{"compound": "stannite-type copper manganese tin sulfide", "method": "r2SCAN+rVV10", "largest principal effective mass of holes [m0]": 1.41, "energy separation between the highest and second-highest valence bands at the VBM k-point [eV]": 0.07, "smallest vertical gap to the next band up among states near the conduction band edge [eV]": 1.15, "minimum splitting between the top two valence bands near the VBM [eV]": 0.01}
{"compound": "V2CrO3F3", "space_group": "P2_1", "method": "PBE+U", "maximum spin magnetic moment on a single atom [Bohr magnetons]": 2.980}
{"compound": "barium yttrium gallium telluride (Ba2YGaTe5)", "space_group": "Cmc2_1", "method": "r²SCAN", "magnetic moment [μB/atom]": 0.00}
{"compound": "lithium nickel carbide (Li2NiC)", "space_group": "P6/mmm", "method": "r2SCAN+rVV10", "current spin polarization P (majority minus minority) [%]": 0.0, "root mean square Fermi velocity [10⁵ m/s]": 7.22, "smallest principal plasma frequency [eV]": 2.45, "ρλ figure of merit [10⁻¹⁶ Ω m²]": 12.0, "resistivity times electron mean free path along the axis where the product is smallest [10⁻¹⁶ Ω m²]": 4.6, "ρ_0λ along the worst transport axis [10⁻¹⁶ Ω m²]": 58.1}
{"compound": "cesium palladium arsenide (CsPd4As2)", "space_group": "R-3m", "method": "r²SCAN", "formation energy [eV/atom]": -0.41}
{"compound": "ordered Hf0.5Ti0.5SiO4", "space_group": "Immm", "method": "GGA-PBEsol", "electron effective mass m* [m0]": 0.80}
{"compound": "hafnon (hafnium(IV) silicate)", "system": "under 6 GPa", "method": "GGA-PBEsol", "elastic tensor component C33 [GPa]": 519.6, "elastic tensor component C44 [GPa]": 114.6, "ν_H": 0.309, "longitudinal wave speed c_L in a polycrystal [km s⁻¹]": 7.583, "transverse wave speed c_T in a polycrystalline solid [km s⁻¹]": 3.986, "Debye temperature from elastic wave velocities [K]": 606.0}
{"compound": "delafossite AgRhO2", "space_group": "R-3m", "method": "r²SCAN", "mass density [g/cc]": 7.91, "energy relative to competing phases [meV per atom]": -1, "E_coh per atom [eV/atom]": 4.22}
{"compound": "YPd2", "space_group": "I4/mmm", "method": "r²SCAN", "volume [Å³ per atom]": 19.0}
{"compound": "MgAl2S4", "space_group": "I-4", "system": "start: r²SCAN", "method": "GW (G₀W₀@r2SCAN)", "computed energy gap [eV]": 5.35, "experiment": "MgAl2S4 (Pnma): optical gap 4.33 eV (at 13 K, by optical absorption, on a single crystal)"}
{"compound": "LiCdGa intermetallic", "space_group": "Cmcm", "method": "r²SCAN", "formation energy [eV/atom]": -0.19}
{"compound": "FeVO3", "space_group": "R-3", "system": "start: HSE06", "method": "G₀W₀@HSE06", "QP energy gap E_g from HSE06-based G0W0 [eV]": 1.67, "spin-conserving E_g^dir (G0W0/HSE06) [eV]": 1.85, "spin splitting of the conduction band edge (HSE06+G0W0) [eV]": 1.80, "VBM exchange splitting ΔE_ex (G₀W₀/HSE06) [eV]": 2.05}
{"compound": "NaCuTiSe3", "space_group": "Cmcm", "method": "HSE", "volume [Å³ per atom]": 20.7}
{"compound": "NaCl-type lithium hydride", "method": "GGA-PBEsol", "mass density [g/cc]": 0.84, "experiment": "density 0.775 g/cm³ (fcc)"}
{"compound": "thallium lead copper telluride (TlPb4CuTe5)", "space_group": "I-4", "method": "r²SCAN", "hole density-of-states effective mass [m0]": 1.375, "energy separation between the highest and second-highest valence bands at the VBM k-point [eV]": 0.46, "n-type N_v*K*": 4.1}
{"compound": "niobium telluride (Nb3Te4)", "space_group": "P6_3/m", "method": "r2SCAN+rVV10", "current spin polarization P (majority minus minority) [%]": 0.0, "root mean square Fermi velocity [10⁵ m/s]": 2.19, "smallest principal plasma frequency [eV]": 0.50, "ρλ figure of merit [10⁻¹⁶ Ω m²]": 48.8, "resistivity times electron mean free path along the axis where the product is smallest [10⁻¹⁶ Ω m²]": 17.9, "ρ_0λ along the worst transport axis [10⁻¹⁶ Ω m²]": 352.1}
{"compound": "elemental tantalum (Ta)", "space_group": "Im-3m", "method": "GGA-PBE", "density of states within about 0.4 eV of the Fermi energy [states/eV per atom]": 1.304}
{"compound": "lithium gallium silicide (Li7GaSi2)", "space_group": "R-3m", "method": "r²SCAN", "mass density [g/cc]": 1.98, "energy relative to competing phases [meV per atom]": 1, "E_coh per atom [eV/atom]": 2.62, "Fermi-level density of states [per eV per atom]": 0.15}
{"compound": "PtCu3 intermetallic", "space_group": "Pm-3m", "system": "(111) plane strained biaxially by +0.75%", "method": "r²SCAN", "density of states within about 0.2 eV of the Fermi energy [states/eV per atom]": 0.417, "avg. Fermi velocity v_F [10⁵ m/s]": 5.686, "orientationally averaged unscreened plasma frequency [eV]": 6.793, "in-plane Drude plasma frequency [eV]": 6.701, "intraband plasma frequency ω_p (E ∥ c) [eV]": 6.973, "directionally averaged resistivity–mean free path product [10⁻¹⁶ Ω m²]": 8.863}
{"compound": "anhydrous magnesium chloride (MgCl2)", "system": "sheet, bilayer, one layer rotated by 180°, Cl directly above Cl", "method": "PBE+D4", "interlayer binding energy E_b of the two sheets [J m⁻²]": 0.104}
{"compound": "defect chalcopyrite CdGa2S4", "space_group": "I-4", "system": "ion: Mn2+", "method": "r2SCAN+U, scaled to measurement", "r2SCAN+U-derived photon energy of Mn(II) emission [eV]": 2.05}
{"compound": "InSnSbO6", "space_group": "P312", "method": "r²SCAN", "mass density [g/cc]": 6.81, "energy relative to competing phases [meV per atom]": 53, "E_coh per atom [eV/atom]": 4.52}
{"compound": "zirconium titanium carbide (ZrTiC)", "space_group": "R3m", "method": "GGA-PBEsol", "formation energy [eV/atom]": -0.66}
{"compound": "ordered Hf0.5Ti0.5N", "space_group": "R3m", "method": "GGA-PBEsol", "B_0 [GPa]": 206}
{"compound": "perovskite potassium trifluoromagnesate", "space_group": "Pm-3m", "method": "r²SCAN", "lowest zone-center optical phonon frequency (negative if imaginary) [1/cm]": 165.6}
{"compound": "ordered BaHf0.5Zr0.5O3", "space_group": "Fm-3m", "method": "HSE", "computed minimum direct energy gap [eV]": 4.93, "mass density [g/cc]": 7.26, "energy relative to competing phases [meV per atom]": 0}
{"compound": "europium germanide (EuGe)", "space_group": "Pnma", "method": "GGA-PBE", "maximum local magnetic moment [Bohr magnetons]": 6.77, "μ_0M [T]": 1.59, "unsigned degree of spin polarisation at E_F [%]": 84, "energy of the lowest non-ferromagnetic order relative to the ferromagnetic state [meV per magnetic atom]": 27}
{"compound": "IrZn2", "space_group": "Cmcm", "method": "r²SCAN", "volume [Å³ per atom]": 13.7}
{"compound": "BaAlGeH", "space_group": "P3m1", "system": "+2% biaxial strain in the (0001) plane", "method": "r²SCAN", "m_h* (harmonic average over directions) [m0]": 0.682, "E(ε) − E(0) [meV per atom]": 7.054, "average in-plane stress (tensile positive) [GPa]": 2.590}
{"compound": "Ag2GaSe2I", "space_group": "Cc", "method": "HSE", "computed minimum direct energy gap [eV]": 1.89}
{"compound": "orthorhombic SiP2", "space_group": "Pnma", "method": "DD-RSH-CAM", "computed energy gap [eV]": 2.25, "experiment": "optical gap 2.06 eV (5.5 K, A-exciton photoluminescence)"}
{"compound": "mercury tantalum sulfide (HgTaS2)", "space_group": "Pbcm", "method": "r2SCAN+rVV10", "computed energy gap [eV]": 0.00}